Computed values

monoclinic tin selenohypodiphosphate (Pc) | r2SCAN+rVV10 | convex hull distance ΔE$_{hull}$ 10 meV/atom | E$_{coh}$ per atom 3.32 eV atom⁻¹ | density 4.90 g/cc | spin-orbit-corrected formation energy per atom -0.290 eV atom⁻¹ [measured: Sn2P2Se6 (phase not stated): density 5.11 g/cm³ (monoclinic)]
tetragonal Be1 Se2 Zn1 (I-42d) | HLE17 | calculated VBM–CBM gap 3.44 eV
cubic spinel cadmium chromite | r2SCAN+U and HSE06 | ε$_∞$ 4.48 | ionic permittivity 5.42 | index of refraction 2.12 | double refraction 0.000 | R (below E$_g$) 0.128 | electronic polarizability 10.3 Å³ per formula unit [measured: electronic permittivity 4.6 (cubic spinel, single crystal, infrared reflectivity fit)]
triclinic monocalcium phosphate (P-1) | r²SCAN | shear modulus 16.1 GPa | Young modulus 39.8 GPa | Poisson ratio (ν) 0.24 | density 2.39 g/cc | bulk modulus −V(∂P/∂V) 19.1 GPa | A^U 2.6 [measured: density 2.58 g/cm³ (triclinic)]
triclinic Ca6 H2 O13 Si3 (P-1) | r2SCAN + spin-orbit coupling | SOC-induced valence-band spin splitting 0.00 meV | valence-band spin-splitting coefficient α 0.00 eV Å | conduction-band spin splitting 0.00 meV | spin-splitting parameter α of the conduction band 0.00 eV Å
monoclinic iridium pernitride (P2$_1$/c), -1.2% [010] uniaxial strain | r²SCAN (remark: without LO-TO splitting) | top zone-centre optical mode 887 cm⁻¹
rhombohedral In1 Rh1 Sn1 Sr1 (R3m) | r²SCAN | distance between the nearest rhodium and indium atoms 2.72 Å | distance between the nearest rhodium and tin atoms 2.79 Å | distance between the nearest strontium and rhodium atoms 3.08 Å
rhombohedral Cu1 Ir1 S2 (R-3m) | MGGAC | calculated VBM–CBM gap 1.69 eV
monoclinic Na3 Np1 Pb2 S6 (C2/m) | r²SCAN | formation energy -1.25 eV atom⁻¹
monoclinic Co1 Ga1 (P2$_1$) | r²SCAN | net magnetization 0.00 Bohr magnetons per atom
AgSc(SO4)2 (C2/m) | HSE | calculated E$_g$^dir 5.25 eV | calculated band gap with SOC 5.21 eV
La3Co2Sn4 (C2/m) | r²SCAN | average volume of lanthanum atoms by Bader partitioning 24.4 Å3 | average volume of cobalt atoms by Bader partitioning 17.5 Å3 | average volume of tin atoms by Bader partitioning 31.1 Å3
MnFe2Ni3 (P4/mmm), (101) surface, 9.5 Å film | HSE (remark: doubtful) | E$_{vac}$ − E$_F$ 4.13 eV
rhombohedral B4 Bi1 P1 Sb2 (R3m) | HSE | electron effective mass m* 0.35 m0
Ti4NiBi2 (I4/mcm) | r²SCAN | shear modulus 53 GPa
orthorhombic chromium antimony trisulfide (Pnma) | r2SCAN+rVV10 | mean-field critical temperature 209 K | Θ$_{CW}$ 209 K | spin-wave bandwidth 57 meV